Calculated properties

Crystal & Space group & System & Functional & Remark & Result & expt. \\
\hline
Ba2TiO4 & I4/mmm & - & HSE06 & - & computed band gap 3.29 eV & - \\
filled skutterudite Fe4YP12 & - & - & r²SCAN & - & reflectance (450 nm) 45 %; reflectance (550 nm) 47 %; reflectance (633 nm) 48 %; reflectance (650 nm) 48 % & - \\
MnZn2Te3 & #9 & (010)-oriented surface, ZnMnTe2 termination above Zn2Te2, from the bulk band edges & r2SCAN+rVV10 & - & surface electron affinity 3.58 eV & - \\
ThCr2Si2-type Ni2LaAs2 & - & biaxially strained by +0.75% in the (001) plane & r2SCAN-L & - & volume 17.5 Å³/atom & - \\
Ca2Ir4AlSi3 & P-4m2 & - & r²SCAN & - & bulk modulus 161 GPa & - \\
AlCoMn2 & #216 & biaxially strained by +0.75% in the (110) plane & PBEsol & doubtful & largest spin moment on one atom 2.459 μB; energy relative to the unstrained cell 1.516 meV/atom; mean in-plane stress, positive in tension 2.952 GPa & - \\
Ga3In3N5As & #8 & N-site S (site 4 of 5), on 1 of 15 sublattice sites & LDA & doubtful: it includes the strain energy of another functional's geometry & substitution energy -0.74 eV & - \\
AlMg2Ge & #11 & - & r²SCAN & - & states at the Fermi level per eV per atom of its element (Al 3p) 0.30; states at the Fermi level per eV per atom of its element (Ge 4s) 0.022; states at the Fermi level per eV per atom of its element (Ge 4p) 0.21 & - \\
cobalt metasilicate orthopyroxene & - & - & r2SCAN+U & - & isochoric specific heat at 298 K 0.620 J/(g K) & - \\
ZrRh2 & Pnma & - & r²SCAN & - & interband ε2 (3 eV) 20; interband ε2 (5 eV) 15 & - \\
K3LuB24 & Amm2 & - & r²SCAN & - & states at the Fermi level per eV per atom of its element (Lu 5d) 0.025; states at the Fermi level per eV per atom of its element (Lu 4f) 0.00; states at the Fermi level per eV per atom of its element (B 2p) 0.10 & - \\
InPt2Y & #38 & - & r²SCAN & - & interband ε2 (0.5 eV) 46; interband ε2 (0.75 eV) 48; interband ε2 (1 eV) 36; interband ε2 (1.25 eV) 34; interband ε2 (1.5 eV) 33; interband ε2 (2 eV) 18 & - \\
BiIn2GaS6 & P21/m & Sn on Bi's site & HSE06 & further charges may be stable & transition level above valence band (+1/-1) 1.07 eV; transition level below conduction band (+1/-1) 1.65 eV & - \\
PtKCs2O2 & #58 & - & r2SCAN+rVV10 & - & formation energy -1.06 eV/atom & - \\
aluminum tetraoxycarbide & #36 & - & r²SCAN & - & volume 12.4 Å³/atom & volume = 12.46 Å³/atom (diffraction) \\
Al (111) coating on Hf-terminated SrHfO3 (010) (orthorhombic perovskite structure) & - & - & r2SCAN+rVV10 & - & spacing 2.34 Å & - \\